{"compound": "Sc2MgAl", "space_group": "P4/mmm, tetragonal", "method": "DFT (r2SCAN)", "volume [Å³/atom]": 21.1}
{"compound": "Mg6HfS8", "space_group": "Fm-3m, cubic", "method": "DFT (r2SCAN)", "remark": "without LO-TO splitting", "highest zone-center phonon frequency [cm-1]": 362}
{"compound": "HfO glass (atomic ratio Hf:O = 33.3:66.7)", "system": "N interstitial defect", "method": "hybrid DFT (HSE06)", "remark": "this method missed its lab check; a learned potential made the glass", "standard deviation over sites of the vertical level above valence band (charge 0 to +1) [eV]": 0.59, "standard deviation over sites of the vertical level above valence band (charge 0 to -1) [eV]": 0.32, "standard deviation over sites of the vertical level above valence band (charge -1 to 0) [eV]": 0.31, "standard deviation over sites of the vertical level above valence band (charge -2 to -1) [eV]": 0.35, "standard deviation over sites of the vertical level above valence band (charge -2 to -3) [eV]": 0.29, "standard deviation over sites of the vertical level above valence band (charge -3 to -2) [eV]": 0.28}
{"compound": "CoRh6Ir", "space_group": "P4/mmm, tetragonal", "method": "DFT (r2SCAN)", "states at the Fermi level [per eV per atom]": 0.98}
{"compound": "α-SrSiO3", "space_group": "C2/c", "system": "O vacancy, site 8f at 0.22 0.41 0.38, in the growth that favours it most", "method": "r²SCAN with HSE06 band edges", "remark": "further charges may be stable", "formation energy with Fermi level in mid gap [eV]": 1.02}
{"compound": "YMnSiN", "space_group": "P4/nmm, tetragonal", "method": "DFT (r2SCAN)", "mean Bader basin volume (Y) [Å³]": 13.7, "mean Bader basin volume (Mn) [Å³]": 12.6, "mean Bader basin volume (Si) [Å³]": 14.5, "mean Bader basin volume (N) [Å³]": 16.1}
{"compound": "Pb3Hg4STe6", "space_group": "R3m, rhombohedral", "method": "DFT (LDA)", "remark": "doubtful: the gap is so narrow that the bands may be crossed or inverted", "calculated band gap [eV]": 0.14}
{"compound": "Bi2TeS2", "space_group": "R-3m, rhombohedral", "method": "r²SCAN+rVV10 shifted to the HSE06 gap", "calculated onset above band gap [eV]": 0.10, "onset of direct absorption at 10 per μm [eV]": 2.00, "direct absorption at 589 nm [per μm]": 21, "efficiency of an ideal solar cell 0.5 μm thick by direct absorption [%]": 24.7}
{"compound": "Fe5Ga3", "space_group": "Cmmm", "method": "DFT (r2SCAN)", "shear modulus [GPa]": 50.1, "Young's modulus [GPa]": 135, "Poisson ratio": 0.34, "density [g/cm³]": 7.98, "hydrostatic bulk modulus [GPa]": 144, "universal anisotropy index": 7.9}
{"compound": "Sr2Ni2In3", "space_group": "C2/m, monoclinic", "method": "DFT (r2SCAN)", "states at the Fermi level per eV per atom of its element (Sr 4d)": 0.35, "states at the Fermi level per eV per atom of its element (Ni 3d)": 0.50, "states at the Fermi level per eV per atom of its element (In 5s)": 0.037, "states at the Fermi level per eV per atom of its element (In 5p)": 0.39}
{"compound": "ScTa4B6", "space_group": "Cmmm, orthorhombic", "method": "DFT (r2SCAN)", "unscreened plasma energy of free electrons [eV]": 3.86, "least unscreened plasma energy over polarisations [eV]": 2.97, "lowest plasmon [eV]": 22.48, "sunlight absorbed by an opaque piece [%]": 45, "daylight through a 10 nm film [%]": 26, "width of hyperbolic range [eV]": 0.00}
{"compound": "VRh4Pt3", "space_group": "I4/mmm", "method": "DFT (r2SCAN)", "interband ε2 (3 eV)": 18, "interband ε2 (5 eV)": 4.6}
{"compound": "Ti2N2O", "space_group": "I4/mmm, tetragonal", "method": "PET-OMAD-S (machine-learned potential)", "volume [Å³/atom]": 13.9}
{"compound": "Cd(10-11) on top of AlSb(110)", "method": "r²SCAN+rVV10", "shortest distance across [Å]": 2.72, "interface dipole [eV]": -0.419}
{"compound": "Al2GeSe", "space_group": "P-4m2, tetragonal", "method": "G₀W₀@r²SCAN (with r²SCAN's spin-orbit coupling added)", "calculated least direct gap by G0W0 with spin-orbit coupling [eV]": 1.44, "calculated excess of the least direct gap over the band gap by G0W0 with spin-orbit coupling [eV]": 0.00}
{"compound": "GdVxFe1−xO3 (x = 0.75)", "space_group": "Pnma, orthorhombic", "system": "random solid solution", "method": "r²SCAN+U", "formation energy [eV/atom]": -3.13}
{"compound": "Ba2CuMgMn2F14", "space_group": "P-1", "method": "hybrid DFT (HSE06)", "sizes of the largest moments within atomic spheres (Mn) [μB]": 3.26, "sizes of the largest moments within atomic spheres (Cu) [μB]": 0.82}
{"compound": "LiBiS2", "space_group": "R-3m", "system": "+0.75% biaxial strain in the (0001) plane", "method": "r²SCAN+D4", "volume [Å³/atom]": 21.3}
{"compound": "Na7BiO6", "space_group": "R3, rhombohedral", "method": "r²SCAN+D3(BJ)-ATM", "lowest optical phonon at the zone centre (negative if imaginary) [cm⁻¹]": 85.42, "mean electronic relative permittivity": 3.204, "long-wavelength refractive index (mean over directions)": 1.790}
{"compound": "Sr2ZnO2Cl2", "space_group": "I4/mmm, tetragonal", "method": "hybrid DFT (HSE06)", "calculated band gap [eV]": 3.36, "experiment": "band gap 3.66 eV (powder, 295 K, diffuse reflectance)"}
{"compound": "Sr2FeAsO6", "space_group": "Fm-3m, cubic", "method": "r²SCAN+U", "electron density of states mass [m_e]": 5.0, "effective density of conduction states at 300 K [per cm³]": 2.8e+20, "distance to the next conduction band of its spin [eV]": 0.13, "hole mass [m_e]": 1.6, "hole density of states mass [m_e]": 2.9, "effective density of valence states at 300 K [per cm³]": 1.3e+20}
{"compound": "Y4RhSn8", "space_group": "Pmm2, orthorhombic", "method": "DFT (r2SCAN)", "remark": "metallic, and in good metals electrons carry most of the heat", "bulk over shear modulus": 1.90, "longitudinal sound speed [km/s]": 4.03, "transverse sound speed [km/s]": 2.24, "mean sound speed [km/s]": 2.50, "Debye temperature [K]": 253, "minimum lattice thermal conductivity [W/(m K)]": 0.55}
{"compound": "HfZnGe", "space_group": "I4/mmm", "method": "DFT (r2SCAN)", "states at the Fermi level per eV per atom of its element (Hf 5d)": 0.57, "states at the Fermi level per eV per atom of its element (Zn 3d)": 0.012, "states at the Fermi level per eV per atom of its element (Ge 4s)": 0.015, "states at the Fermi level per eV per atom of its element (Ge 4p)": 0.24}
{"compound": "HfWGa4", "space_group": "F-43m, cubic", "method": "PET-OMat-S (machine-learned potential)", "remark": "without LO-TO splitting", "highest zone-center phonon frequency [cm-1]": 327}
{"compound": "SiCaPOx glass (Si:Ca:P = 50:40:10)", "method": "r²SCAN+rVV10", "remark": "a learned potential made the glass", "harmonic heat capacity (500 K) [J/(g K)]": 0.913, "harmonic heat capacity (600 K) [J/(g K)]": 0.962}
{"compound": "InGaZnO4", "space_group": "P2/m, monoclinic", "system": "Al–N defect pair (Al(Ga)–N(O)), alloy with ordered site occupancy", "method": "PBE0", "remark": "Al_Ga–N_O(+4) has rearranged away from the named sites; Al_Ga–N_O(+4) may not be converged; N_O(+4) may not be converged", "binding energy (positive if they attract) (Al_Ga(0) + N_O(+4) → Al_Ga–N_O(+4)) [eV]": 0.01}
{"compound": "TaNiP", "space_group": "Pnma, orthorhombic", "method": "DFT (r2SCAN)", "volume [Å³/atom]": 12.7}
{"compound": "Na2GeBrCl3", "space_group": "Cm, monoclinic", "method": "r²SCAN+rVV10", "bulk modulus [GPa]": 19}
{"compound": "SrRuIrO6", "space_group": "P312, trigonal", "system": "at T = 600 K", "method": "DFT (r2SCAN)", "lattice thermal conductivity within one 100 nm grain (a) [W/(m K)]": 2.9, "lattice thermal conductivity within one 100 nm grain (b) [W/(m K)]": 2.9, "lattice thermal conductivity within one 100 nm grain (c) [W/(m K)]": 1.4}
{"compound": "Sc3Ag2", "space_group": "I4/mmm, tetragonal", "method": "DFT (r2SCAN)", "absorption of a small sphere in water (400 to 700 nm) [μm²/μm³]": 26, "absorption of a small sphere in water (700 to 1350 nm) [μm²/μm³]": 8.6}
{"compound": "LaTa2Ir2", "space_group": "Fmmm", "method": "optB88-vdW", "density of states within about 0.4 eV of the Fermi level [states/eV per atom]": 0.625}
{"compound": "YbPdIn2", "space_group": "Cmcm, orthorhombic", "system": "dilute limit of As doping", "method": "DFT (r2SCAN)", "remark": "it replaces In; with a chemical potential of -0.42 eV for the replaced atom", "heat of solution from its element [eV]": -0.39}